DFT results

formula; space group; case; method; remark; result; experiment
Sr5ZnIn4; P4/mmm; -; r²SCAN; -; "free-carrier plasma frequency 4.83 eV; root-mean-square Fermi velocity 7.29 ×10⁵ m/s; figure of merit ρ0λ 16.1 ×10⁻¹⁶ Ω m²; minimum plasma frequency 4.07 eV; Drude plasma energy (maximum over directions) 5.17 eV; product of resistivity and electron mean free path along the most favourable axis 14.5 ×10⁻¹⁶ Ω m²"; -
F-43m AlP(110)/R-3m RbTmO2(10-14) junction, coincidence cell 2; -; -; r2SCAN+rVV10 with HSE06 band edges; 4f levels left out; "valence band offset (AlP relative to RbTmO2) 1.54 eV; conduction band offset (AlP relative to RbTmO2) -1.31 eV"; -
BaMg2Au; Cmcm; -; r²SCAN; -; "free-carrier plasma frequency 3.30 eV; root-mean-square Fermi velocity 4.41 ×10⁵ m/s; figure of merit ρ0λ 22.5 ×10⁻¹⁶ Ω m²; minimum plasma frequency 2.51 eV; Drude plasma energy (maximum over directions) 4.06 eV; product of resistivity and electron mean free path along the most favourable axis 15.3 ×10⁻¹⁶ Ω m²"; -
LuBi2O4Cl; P4/mmm; -; r²SCAN; -; "electron polaron coupling constant α 1.43; polaron binding energy for electrons 69 meV; electron polaron effective mass 0.37 m_e; mean polar LO phonon energy 48 meV"; -
Hf3NbB4; Amm2; -; r²SCAN; -; "mean Hf Bader volume 13.2 Å^3; mean Nb Bader volume 15.2 Å^3; mean B Bader volume 11.3 Å^3"; -
Cs2RbScF6; Fm-3m; -; HSE06; -; calculated minimum vertical band gap 8.651 eV; -
TiTaGaN; P-6m2; -; r²SCAN; -; average interband dielectric loss factor ε″ over the 800–2500 nm band 34; -
(001) YCoNiSi2 surface; I-4m2; outermost layer Si, subsurface CoNi; r²SCAN; -; work function 4.70 eV; -
BeCu2Br4; I-42m; -; PET-MAD-S 1.6 (machine-learned potential); -; "G_VRH 11.67 GPa; aggregate Young's modulus Y (VRH) 30.77 GPa; elastic constant C11 37.15 GPa; elastic constant C12 16.97 GPa; elastic constant C13 28.03 GPa; elastic constant C33 44.77 GPa"; -
NiIrS4; P2_1/c; -; r²SCAN; -; "Vzz(Ni) 2.63 ×10²¹ V/m²; Ni-site field-gradient asymmetry parameter 0.80; absolute value of the nuclear quadrupole coupling constant of nickel 10.3 MHz; highest pure quadrupole resonance frequency of nickel 5.68 MHz"; -
ZrB12; Fm-3m; -; vdW-DF3-opt2; -; "elastic constant C33 440 GPa; elastic constant C44 254 GPa; elastic constant C66 254 GPa"; C44 = 265 GPa (low-temperature measurement)
Ag2SnTe2S; Cmc2_1; T = 300 K; r2SCAN+rVV10; -; "median mean free path of heat-carrying phonons 16 nm; median group velocity of heat-carrying phonons 1.2 km s⁻¹; median τ of heat-carrying phonons 12 ps"; -
CdSnSe2; P4/mmm; -; PBEsol; -; atomic volume 24.2 Å^3/atom; -
K0.5Ag0.5NbO3/PbHf0.25Sn0.75O3 heterostructure, strained to KTaO3 (001); -; -; a dielectric-dependent hybrid + SOC; -; "valence band offset (K0.5Ag0.5NbO3 relative to PbHf0.25Sn0.75O3) -0.218 eV; calculated bandgap of K0.5Ag0.5NbO3 2.712 eV; calculated bandgap of PbHf0.25Sn0.75O3 3.350 eV"; -
La6ZnGe2S14; P3; -; r²SCAN; -; elastic constant C15 2.2 GPa; -
NaCdSe; P-1; -; r2SCAN+rVV10; -; energy separation ΔE to the next valence band 0.89 eV; -
SrAsP2; C2/m; -; r²SCAN; -; "Im ε_inter at ħω = 0.5 eV 2.3; Im ε_inter at ħω = 0.75 eV 1.5; Im ε_inter at ħω = 1 eV 1.7; Im ε_inter at ħω = 1.25 eV 3.7; Im ε_inter at ħω = 1.5 eV 5.3; Im ε_inter at ħω = 2 eV 6.3"; -
ZnNi2V2O8; Cmce; -; PBEsol+U; -; largest local magnetic moment (spin contribution) 1.788 Bohr magnetons; -
Bi6IrO12; R-3; -; r²SCAN; -; "maximum local moment m_max 1.01 Bohr magnetons; Js 0.00 T; energy by which FM order is favored over the best competing order -83 meV per magnetic atom"; -
ordered Cd0.5Zn0.5Se0.25Te0.75; P-4m2; -; BEEF-vdW; without LO-TO splitting; ω_max(Γ) 186 1/cm; -
Pb2VO4; I4/mmm; on the lattice of Ba2VO4; optB86b-vdW; -; net magnetization 0.13 μB per atom; -
GdNi2Ga; Pmma; -; PBEsol+DMFT at 600 K with a fixed double counting, paramagnetic; -; "Eg (DMFT, paramagnetic) 0.0 eV; correlation-induced mass enhancement calculated with DMFT 1.21; Sommerfeld constant per formula unit calculated within DMFT 5.0 mJ/(mol K²); maximum instantaneous local moment along a single axis (DMFT) 1.02 Bohr magnetons; largest screened local moment along one axis from paramagnetic DMFT 0.07 Bohr magnetons"; -
InOBr/In2Se3-down van der Waals heterostructure; -; -; HSE06 with r2SCAN's spin-orbit shift; -; "calculated bandgap of In2Se3-down 1.50 eV; calculated bandgap of InOBr 3.65 eV"; -
R-3m GeSb2Te4(0001) on a Pca2_1 HfO2(100) substrate; -; -; r2SCAN+rVV10; -; "work per unit area to separate the interface into two free surfaces 0.349 J/m2; shortest interatomic distance across the interface 3.17 Å; interfacial dipole energy -0.430 eV"; -
(110) Cs2RbFeF6 surface; Fm-3m; thickness t = 9.7 Å; r²SCAN; -; surface ionization energy 5.82 eV; -
SrLa2P; R3m; -; r2SCAN+rVV10; -; "Vzz(Sr) -2.53 ×10²¹ V/m²; Sr-site field-gradient asymmetry parameter 0.00; absolute value of the nuclear quadrupole coupling constant of strontium 18.7 MHz; highest pure quadrupole resonance frequency of strontium 3.11 MHz; Vzz(P) 0.50 ×10²¹ V/m²; P-site field-gradient asymmetry parameter 0.00"; -
YAgBi2S5; Cmc2_1; -; r2SCAN+rVV10 shifted to the HSE06 gap; -; "calculated absorption onset energy minus bandgap 0.51 eV; energy at which direct absorption first reaches 10 per micrometre 2.89 eV; direct-transition absorption coefficient α(589 nm) 1.5 per μm; η_max of an ideal 0.5 μm thick solar cell (direct transitions only) 15.0 %"; -
CaPdGa4; Pmma; -; r²SCAN; -; E_form -0.47 eV/atom; -
Cd3Sn3Se2Te4; C2/m; -; r2SCAN+SOC; -; average DOS within approximately ±0.4 eV of the Fermi level 0.162 states/eV per atom; -
La2MgCSb; P4/mmm; -; r²SCAN; -; "shear modulus 46.5 GPa; E 115 GPa; negative ratio of transverse to axial strain 0.23; mass density 5.82 g/cc; bulk modulus B 71.3 GPa; universal anisotropy factor AU 0.23"; -
ScSe2; P-1; -; r2SCAN+rVV10; -; "elastic constant C24 -1.8 GPa; elastic constant C25 -3.5 GPa; elastic constant C26 1.1 GPa; elastic constant C34 14.7 GPa; elastic constant C35 10.0 GPa; elastic constant C36 5.5 GPa"; -
CaIn2ZrO6; R3; -; r²SCAN; -; elastic constant C15 6.4 GPa; -